Simulation summary

Calculations on orthorhombic CaVO₃ (space group No. 62) (at a pressure of 2 GPa) with PBEsol+DMFT yield an electronic specific heat coefficient of 9.530 mJ/(mol K²). Experiment gives CaVO3 (Pnma) a Sommerfeld coefficient of 9.25 mJ/(mol K²) (below 20 K, by heat-pulse calorimetry, on a polycrystal).
Calculations on MgTaPt₂ (space group No. 123) with r²SCAN yield a convex hull distance ΔE_hull of 0.0 meV atom⁻¹, a crystal binding energy relative to isolated atoms of 6.06 eV atom⁻¹, a Fermi-level density of states of 0.34 per eV per atom, a band value of the electronic specific heat coefficient of 3.16 mJ/(mol K²), a crystallographic density D_x of 15.62 g/cm3 and a heat of formation with spin-orbit effects included of -0.780 eV atom⁻¹.
Calculations on a Co₃Ga₂Al₂(0001) slab (space group No. 166) (6.4 Å thick film) with PBEsol+DMFT yield an electronic specific heat coefficient of 13.965 mJ/(mol K²).
Calculations on TlCu2HgBr6 (space group R-3) with r2SCAN+rVV10 yield a convex hull distance ΔE_hull of 103 meV atom⁻¹, a crystal binding energy relative to isolated atoms of 2.49 eV atom⁻¹, a Fermi-level density of states of 0.63 per eV per atom, a band value of the electronic specific heat coefficient of 15.0 mJ/(mol K²), a crystallographic density D_x of 5.67 g/cm3 and a heat of formation with spin-orbit effects included of -0.446 eV atom⁻¹.
Calculations on Ni₅₀B₂₈W₂₂ metallic glass with r²SCAN (remark: a learned potential made the glass) yield a vibrational entropy at 300 K of 3.08 k_B per atom and a zero-point energy of 50.9 meV atom⁻¹.
Calculations on Ca₂Co₃Au (space group No. 166) with PBEsol+DMFT yield an electronic specific heat coefficient of 146.70 mJ/(mol K²).
With r2SCAN+U, we obtain for Sr4Fe4O11 (space group Cmmm) a constant-volume heat capacity (Cv, 50 K) of 61 J/(mol K), a constant-volume heat capacity (Cv, 100 K) of 175 J/(mol K), a constant-volume heat capacity (Cv, 200 K) of 321 J/(mol K), a constant-volume heat capacity (Cv, 298 K) of 388 J/(mol K), a constant-volume heat capacity (Cv, 600 K) of 448 J/(mol K) and a constant-volume heat capacity (Cv, 1000 K) of 464 J/(mol K).
With PBEsol+DMFT, we obtain for Nb₄Ag (space group No. 87) an electronic specific heat coefficient of 11.070 mJ/(mol K²).
Calculations on Sr2ZnBiSb (space group P21/m) with r2SCAN+rVV10 yield a convex hull distance ΔE_hull of 24 meV atom⁻¹, a crystal binding energy relative to isolated atoms of 3.10 eV atom⁻¹, a Fermi-level density of states of 0.04 per eV per atom, a band value of the electronic specific heat coefficient of 0.45 mJ/(mol K²), a crystallographic density D_x of 5.83 g/cm3 and a heat of formation with spin-orbit effects included of -0.906 eV atom⁻¹.
With r²SCAN, we obtain for ordered Cd₀.₇₅Zn₀.₂₅S (space group No. 215) a 50 K vibrational entropy of 11.0 J/(mol K), a 100 K vibrational entropy of 26.4 J/(mol K), a 200 K vibrational entropy of 51.6 J/(mol K), a 298 K vibrational entropy of 69.2 J/(mol K), a 600 K vibrational entropy of 102.6 J/(mol K) and a 1000 K vibrational entropy of 127.8 J/(mol K).
Calculations on SrCoOSe (space group P63mc) with r²SCAN yield a 50 K vibrational entropy of 13.2 J/(mol K), a 100 K vibrational entropy of 41.6 J/(mol K), a 200 K vibrational entropy of 89.6 J/(mol K), a 298 K vibrational entropy of 123.6 J/(mol K), a 600 K vibrational entropy of 189.6 J/(mol K) and a 1000 K vibrational entropy of 239.6 J/(mol K).
With r2SCAN+rVV10, we obtain for C₁₂H₁₀MnN₄O₁₀ (space group No. 15) a constant-volume heat capacity (Cv, 50 K) of 78 J/(mol K), a constant-volume heat capacity (Cv, 100 K) of 174 J/(mol K), a constant-volume heat capacity (Cv, 200 K) of 296 J/(mol K), a constant-volume heat capacity (Cv, 298 K) of 392 J/(mol K), a constant-volume heat capacity (Cv, 600 K) of 618 J/(mol K) and a constant-volume heat capacity (Cv, 1000 K) of 762 J/(mol K).